First-principles data

At the Boltzmann equation in PET-MAD, on a structure that the potential relaxed and DFT didn't level, GaAs (F4̄3m, cubic) (temperature: 300, grain: 20) shows an average phonon thermal conductivity at 300 K from Boltzmann transport with an ML potential of 36.39 W/m·K, a largest principal value of the lattice thermal conductivity tensor at 300 K (machine learning interatomic potential, phonon BTE) of 36.39 W/m·K, a κL along the lowest-κ direction at 300 K (MLIP, BTE) of 36.39 W/m·K, a κL anisotropy (max/min) at 300 K from the phonon BTE with an ML potential of 1.00, a mean lattice contribution to the thermal conductivity at 300 K with all elements monoisotopic (Boltzmann equation, machine-learnt potential) of 37.15 W/m·K and an average phonon linewidth-to-frequency ratio at 300 K from the Boltzmann transport equation with a machine-learned interatomic potential of 0.52 %. Measurements on it find a thermal conductivity of 46 W/(m K) (typical value).
At the r²SCAN level, Ba₃W₂O₉ (R3̄c, rhombohedral) shows a Pugh's ductility index (B/G) of 3.00, a longitudinal sound velocity vL of 3.89 km/s, a transverse sound velocity of 1.87 km/s, a Debye sound velocity vD of 2.10 km/s, a θD of 254 K and a minimal lattice thermal conductivity (k_min) of 0.70 W/m·K.
According to r²SCAN, Ta6Rh5Pd (Immm) has a wavelength at the reflectance minimum of 700 nm and a R at the reflectance dip of 54 %.
At the r²SCAN level, SnSb₄O₁₂ (I4/mmm, tetragonal) shows a convex hull distance ΔE_hull of 96 meV atom⁻¹, an atomization energy per atom of 4.20 eV atom⁻¹, a calculated density of 6.11 g/cm³ and a heat of formation with spin-orbit effects included of -1.388 eV atom⁻¹.
At the r²SCAN level, CrCm₂O₆ (C2/c, monoclinic) shows a Cm-site μ_spin magnitude (incl. SO coupling) of 6.17 Bohr magnetons.
According to HSE06, Sr₇H₁₂F₂ (P6̄, hexagonal) has a computed min. direct gap of 4.68 eV and a computed energy gap including spin-orbit interaction of 4.59 eV.
According to PBEsol, pyrite-type SiP₂ (Pa3̄, cubic) has a cell volume per atom of 15.4 A^3/atom. Experimentally, it has a volume of 15.28 Å³/atom (diffraction).
According to r2SCAN+rVV10, RbSnCl₃ (Pnma, orthorhombic) has a heat of formation of -1.69 eV atom⁻¹.
At the r²SCAN level, Eu₂YTaO₇ (Cmcm, orthorhombic) shows a convex hull distance ΔE_hull of 34 meV atom⁻¹, an atomization energy per atom of 6.68 eV atom⁻¹, a calculated density of 7.61 g/cm³ and a heat of formation with spin-orbit effects included of -3.393 eV atom⁻¹.
At the PBEsol+DMFT level, YMoO3 (Pnma) (+1.2% uniaxial strain along [001]) (remark: not the ground state) shows a highest long-lived on-site d-electron moment in the paramagnetic (PM) phase of 2.647 Bohr magnetons and a largest unscreened (instantaneous) d-shell local moment of 2.844 Bohr magnetons.
At the r²SCAN level, Y₃Mg₂Pd₂ (Cmmm, orthorhombic) shows a μ0M of 0.023 T and an electron spin polarisation at εF of -2 %.
According to MACE-MPA-0 (machine-learned potential), RuNi₂Si₄ (R3̄m, rhombohedral) has a cell volume per atom of 13.6 A^3/atom.